| compound | symmetry | lab value | functional | result |
|---|---|---|---|---|
| triclinic Ni3ZnSi2 | P1, No. 1 | - | DFT (r2SCAN) | distance to the convex hull 16 meV per atom; cohesive energy of the solid 4.56 eV per atom; density of states at the Fermi energy 0.32 per eV per atom; unrenormalised electronic heat capacity coefficient 4.50 mJ/(mol K²); density ρ 7.30 g/cc |
| monoclinic La5Mg2 | C2/m, No. 12 | - | DFT (r2SCAN) | distance to the convex hull 19 meV per atom; cohesive energy of the solid 3.36 eV per atom; density of states at the Fermi energy 0.96 per eV per atom; unrenormalised electronic heat capacity coefficient 15.89 mJ/(mol K²); density ρ 5.08 g/cc |
| tetragonal NiIr2Cu | I-4m2, No. 119 | - | DFT (r2SCAN) | distance to the convex hull 68 meV per atom; cohesive energy of the solid 5.64 eV per atom; density of states at the Fermi energy 0.92 per eV per atom; unrenormalised electronic heat capacity coefficient 8.64 mJ/(mol K²); density ρ 16.62 g/cc; formation energy with SOC 0.045 eV per atom |
| tetragonal Sc2RhGa5 | I4/mmm, No. 139 | - | DFT (r2SCAN) | distance to the convex hull 111 meV per atom; cohesive energy of the solid 4.06 eV per atom; density of states at the Fermi energy 0.45 per eV per atom; unrenormalised electronic heat capacity coefficient 8.48 mJ/(mol K²); density ρ 6.91 g/cc |
| Ni4Ge3Si | Pm | - | DFT (r2SCAN) | distance to the convex hull 21 meV per atom; cohesive energy of the solid 4.67 eV per atom; density of states at the Fermi energy 0.27 per eV per atom; unrenormalised electronic heat capacity coefficient 5.12 mJ/(mol K²); density ρ 7.71 g/cc |
| tetragonal Mg5Zr4 | I4/mmm, No. 139 | - | DFT (r2SCAN) | distance to the convex hull 33 meV per atom; cohesive energy of the solid 3.47 eV per atom; density of states at the Fermi energy 0.52 per eV per atom; unrenormalised electronic heat capacity coefficient 10.89 mJ/(mol K²); density ρ 3.94 g/cc |
| FeCoNi4 | P21/m | - | DFT (r2SCAN) | distance to the convex hull 47 meV per atom; cohesive energy of the solid 4.71 eV per atom; density of states at the Fermi energy 0.99 per eV per atom; unrenormalised electronic heat capacity coefficient 14.04 mJ/(mol K²); density ρ 8.99 g/cc |
| orthorhombic Ti2S | Pnma, No. 62 | Ti2S (Pnnm): density = 4.8 g/cm³ | DFT (r2SCAN) | distance to the convex hull 50 meV per atom; cohesive energy of the solid 5.27 eV per atom; density of states at the Fermi energy 0.66 per eV per atom; unrenormalised electronic heat capacity coefficient 4.62 mJ/(mol K²); density ρ 4.95 g/cc |
| tetragonal SrPdAuAl2 | P4/nmm, No. 129 | - | DFT (r2SCAN) | distance to the convex hull 24 meV per atom; cohesive energy of the solid 4.06 eV per atom; density of states at the Fermi energy 0.41 per eV per atom; unrenormalised electronic heat capacity coefficient 4.80 mJ/(mol K²); density ρ 7.17 g/cc; formation energy with SOC -0.773 eV per atom |
| tetragonal NdNi2Si2 | I4/mmm, No. 139 | - | DFT (r2SCAN) | distance to the convex hull 0.0 meV per atom; density of states at the Fermi energy 0.61 per eV per atom; unrenormalised electronic heat capacity coefficient 7.20 mJ/(mol K²); density ρ 6.76 g/cc |
| rhombohedral Sc2InN | R-3m, No. 166 | - | DFT (r2SCAN) | distance to the convex hull 44 meV per atom; cohesive energy of the solid 5.14 eV per atom; density of states at the Fermi energy 0.51 per eV per atom; unrenormalised electronic heat capacity coefficient 4.80 mJ/(mol K²); density ρ 5.31 g/cc |
| monoclinic CsScInTe3 | P21/m, No. 11 | - | r²SCAN+rVV10 | distance to the convex hull 54 meV per atom; cohesive energy of the solid 3.63 eV per atom; density of states at the Fermi energy 0.31 per eV per atom; unrenormalised electronic heat capacity coefficient 4.38 mJ/(mol K²); density ρ 5.10 g/cc; formation energy with SOC -1.099 eV per atom |
| Ti4SnC2Sb | P-6m2 | - | DFT (r2SCAN) | distance to the convex hull 32 meV per atom; cohesive energy of the solid 5.75 eV per atom; density of states at the Fermi energy 0.52 per eV per atom; unrenormalised electronic heat capacity coefficient 9.76 mJ/(mol K²); density ρ 6.35 g/cc; formation energy with SOC -0.779 eV per atom |
| orthorhombic CaSn | Cmcm, No. 63 | - | DFT (r2SCAN) | distance to the convex hull 10 meV per atom; cohesive energy of the solid 3.41 eV per atom; density of states at the Fermi energy 0.39 per eV per atom; unrenormalised electronic heat capacity coefficient 1.84 mJ/(mol K²); density ρ 4.35 g/cc; formation energy with SOC -0.742 eV per atom |
| orthorhombic BaZn5Ga7 | Imm2, No. 44 | - | DFT (r2SCAN) | distance to the convex hull 129 meV per atom; cohesive energy of the solid 2.34 eV per atom; density of states at the Fermi energy 0.31 per eV per atom; unrenormalised electronic heat capacity coefficient 9.5 mJ/(mol K²); density ρ 6.67 g/cc |
| tetragonal Y5Co3 | I4/mcm, No. 140 | - | DFT (r2SCAN) | distance to the convex hull 72 meV per atom; cohesive energy of the solid 4.36 eV per atom; density of states at the Fermi energy 0.63 per eV per atom; unrenormalised electronic heat capacity coefficient 11.92 mJ/(mol K²); density ρ 5.60 g/cc |
| monoclinic Ca2MnAlO6 | P21/c, No. 14 | - | r²SCAN+U | distance to the convex hull 60 meV per atom; density of states at the Fermi energy 0.30 per eV per atom; unrenormalised electronic heat capacity coefficient 7.0 mJ/(mol K²); density ρ 4.16 g/cc |
| orthorhombic Sc5As2Se | Pnma, No. 62 | - | DFT (r2SCAN) | distance to the convex hull 32 meV per atom; cohesive energy of the solid 4.82 eV per atom; density of states at the Fermi energy 0.65 per eV per atom; unrenormalised electronic heat capacity coefficient 12.16 mJ/(mol K²); density ρ 4.80 g/cc |
| orthorhombic AuSn | Fddd, No. 70 | AuSn (Δ, P63/mmc): formation enthalpy = -30.45 kJ/mol (273 K); AuSn (δ, P63/mmc): density = 11700 kg/m³ | DFT (r2SCAN) | distance to the convex hull 41 meV per atom; cohesive energy of the solid 3.43 eV per atom; density of states at the Fermi energy 0.46 per eV per atom; unrenormalised electronic heat capacity coefficient 2.18 mJ/(mol K²); density ρ 11.69 g/cc; formation energy with SOC -0.088 eV per atom |
| orthorhombic Sc3Ir2Zn | Cmmm, No. 65 | - | DFT (r2SCAN) | distance to the convex hull 11 meV per atom; cohesive energy of the solid 5.53 eV per atom; density of states at the Fermi energy 0.52 per eV per atom; unrenormalised electronic heat capacity coefficient 7.32 mJ/(mol K²); density ρ 9.48 g/cc; formation energy with SOC -0.887 eV per atom |
| tetragonal Mg2Pd3 | P4/mmm, No. 123 | - | DFT (r2SCAN) | distance to the convex hull 57 meV per atom; cohesive energy of the solid 3.74 eV per atom; density of states at the Fermi energy 0.34 per eV per atom; unrenormalised electronic heat capacity coefficient 4.05 mJ/(mol K²); density ρ 7.87 g/cc |
| Ca8Ir2Zn | Cm | - | DFT (r2SCAN) | distance to the convex hull 59 meV per atom; cohesive energy of the solid 3.18 eV per atom; density of states at the Fermi energy 0.57 per eV per atom; unrenormalised electronic heat capacity coefficient 14.6 mJ/(mol K²); density ρ 3.89 g/cc; formation energy with SOC -0.217 eV per atom |
| tetragonal SrLaCo2Si2 | P4mm, No. 99 | - | DFT (r2SCAN) | distance to the convex hull 43 meV per atom; cohesive energy of the solid 4.59 eV per atom; density of states at the Fermi energy 0.63 per eV per atom; unrenormalised electronic heat capacity coefficient 8.88 mJ/(mol K²); density ρ 4.98 g/cc |
| La2MgRh4Ga3 | P-4m2 | - | DFT (r2SCAN) | distance to the convex hull 0.0 meV per atom; cohesive energy of the solid 4.81 eV per atom; density of states at the Fermi energy 0.43 per eV per atom; unrenormalised electronic heat capacity coefficient 10.2 mJ/(mol K²); density ρ 8.02 g/cc |
| hexagonal Nb4GaSnC2 | P-6m2, No. 187 | - | DFT (r2SCAN) | distance to the convex hull 9 meV per atom; cohesive energy of the solid 6.42 eV per atom; density of states at the Fermi energy 0.45 per eV per atom; unrenormalised electronic heat capacity coefficient 8.40 mJ/(mol K²); density ρ 8.00 g/cc; formation energy with SOC -0.537 eV per atom |
| monoclinic BiIrO4 | P21/c, No. 14 | - | DFT (r2SCAN) | distance to the convex hull 28 meV per atom; cohesive energy of the solid 4.48 eV per atom; density of states at the Fermi energy 0.44 per eV per atom; unrenormalised electronic heat capacity coefficient 6.24 mJ/(mol K²); density ρ 10.2 g/cc; formation energy with SOC -0.958 eV per atom |
| hexagonal HgTaSe2 | P-6m2, No. 187 | - | r²SCAN+rVV10 | distance to the convex hull 57 meV per atom; cohesive energy of the solid 4.27 eV per atom; density of states at the Fermi energy 0.52 per eV per atom; unrenormalised electronic heat capacity coefficient 4.88 mJ/(mol K²); density ρ 8.88 g/cc; formation energy with SOC -0.631 eV per atom |
| tetragonal ScPd5Zn2 | I4/mmm, No. 139 | - | DFT (r2SCAN) | distance to the convex hull 7 meV per atom; cohesive energy of the solid 4.16 eV per atom; density of states at the Fermi energy 0.37 per eV per atom; unrenormalised electronic heat capacity coefficient 6.96 mJ/(mol K²); density ρ 9.89 g/cc |
| cubic YRh2Al | Fm-3m, No. 225 | - | DFT (r2SCAN) | distance to the convex hull 97 meV per atom; cohesive energy of the solid 5.57 eV per atom; density of states at the Fermi energy 0.18 per eV per atom; unrenormalised electronic heat capacity coefficient 1.68 mJ/(mol K²); density ρ 8.08 g/cc |
| MnPd6Al | P4/mmm | - | DFT (r2SCAN) | distance to the convex hull 27 meV per atom; cohesive energy of the solid 4.41 eV per atom; density of states at the Fermi energy 0.80 per eV per atom; unrenormalised electronic heat capacity coefficient 15.12 mJ/(mol K²); density ρ 10.2 g/cc |
| D022-MgAl3 | - | - | DFT (r2SCAN) | distance to the convex hull 28 meV per atom; cohesive energy of the solid 3.10 eV per atom; density of states at the Fermi energy 0.36 per eV per atom; unrenormalised electronic heat capacity coefficient 3.40 mJ/(mol K²); density ρ 2.52 g/cc |
| hexagonal LiRh | P-6m2, No. 187 | Sommerfeld coefficient = 7.2 mJ/(mol K²) (at low temperatures, from the specific heat, on single crystals) | DFT (r2SCAN) | distance to the convex hull 0.0 meV per atom; cohesive energy of the solid 3.68 eV per atom; density of states at the Fermi energy 0.54 per eV per atom; unrenormalised electronic heat capacity coefficient 2.52 mJ/(mol K²); density ρ 6.95 g/cc |